{"compound": "matlockite-type CaHBr (001) deposited on tetragonal CuInS2 (110)", "method": "r2SCAN+rVV10 with HSE06 band edges", "valence offset (film less substrate) [eV]": -1.99, "conduction offset (film less substrate) [eV]": 1.97}
{"compound": "L21 MnFe2Ge", "method": "DFT (PBEsol)", "net magnetic moment [μB per atom]": 0.75, "lab value": "MnFe2Ge (hexagonal DO19, P63/mmc): saturation moment per atom = 1.255 μB (5 K, vibrating sample magnetometry)"}
{"compound": "Ag2MgGeS4", "space_group": "Pmn21", "system": "at 300 K", "method": "DFT (r2SCAN)", "lattice thermal conductivity [W/(m K)]": 1.0, "isotopically pure lattice thermal conductivity [W/(m K)]": 1.0, "lattice thermal conductivity in 100 nm grains [W/(m K)]": 0.75, "lattice thermal diffusivity [mm²/s]": 0.61, "isochoric heat capacity [MJ/(m³ K)]": 1.68, "heat capacity weighted anharmonic linewidth percent of frequency": 4.3}
{"compound": "AgGeSbO5", "space_group": "C2/c", "method": "r2SCAN + spin-orbit coupling", "remark": "The undoped crystal's own electrons and holes change the coefficient by 10 μV/K or more up to 10¹⁸ per cm³ at 600 K and up to 10²⁰ at 900 K, and the second set's often at heavier doping and lower temperature too. Those values, of which some even have their sign reversed, hang on the gap, and on giving electrons and holes the same relaxation time. r2SCAN usually makes a gap too narrow. HSE06 gives these bands a gap of 2.05 eV; The holes are so heavy that they may hop rather than move in bands, which the calculation assumes", "undoped conductivity over relaxation time (600 K) [×10¹⁸ per Ω m s]": 0.0043, "undoped conductivity over relaxation time (900 K) [×10¹⁸ per Ω m s]": 0.11}
{"compound": "wolframite-type indium tantalate", "system": "conduction-band electrons", "method": "HSE06 + spin-orbit coupling", "Seebeck coefficient at 900 K (doping 1e+18 per cm³) [μV/K]": -742, "Seebeck coefficient at 900 K (doping 1e+19 per cm³) [μV/K]": -544, "Seebeck coefficient at 900 K (doping 1e+20 per cm³) [μV/K]": -348, "Seebeck coefficient at 900 K (doping 1e+21 per cm³) [μV/K]": -176}
{"compound": "CaMgLaGa", "space_group": "F-43m", "method": "PET-OMat-S (machine-learned potential)", "remark": "without LO-TO splitting", "highest zone-center phonon frequency [cm⁻¹]": 200}
{"compound": "Cm2SeF4", "space_group": "R-3m", "method": "DFT (r2SCAN)", "electron mass (in the ab plane) [m_e]": 21}
{"compound": "TaPtGe", "space_group": "Pnma", "method": "DFT (r2SCAN)", "nearest neighbours (Pt–Ge) [Å]": 2.42, "nearest neighbours (Ta–Ge) [Å]": 2.72}
{"compound": "cesium zirconate (Cs2ZrO3)", "space_group": "Cmcm", "method": "DFT (r2SCAN)", "elastic constant (C11) [GPa]": 78.6, "elastic constant (C12) [GPa]": 30.2, "elastic constant (C13) [GPa]": 17.8, "elastic constant (C22) [GPa]": 64.8, "elastic constant (C23) [GPa]": 32.3, "elastic constant (C33) [GPa]": 124}
{"compound": "C7H16ClNO4", "space_group": "P21", "method": "r2SCAN+rVV10", "bulk modulus [GPa]": 20}
{"compound": "Eu8In3", "space_group": "P-1", "system": "(001) surface, ending in 2 Eu over Eu and, on the other side, ending in 3 Eu over In", "method": "DFT (r2SCAN)", "mean surface energy [J/m²]": 0.60, "mean tensile surface stress averaged over directions [N/m]": 0.5}
{"compound": "Ca2Rh2Sn", "space_group": "C2/c", "method": "DFT (r2SCAN)", "elastic constant (C11) [GPa]": 133, "elastic constant (C12) [GPa]": 50.1, "elastic constant (C13) [GPa]": 70.6, "elastic constant (C22) [GPa]": 95.1, "elastic constant (C23) [GPa]": 52.4, "elastic constant (C33) [GPa]": 128}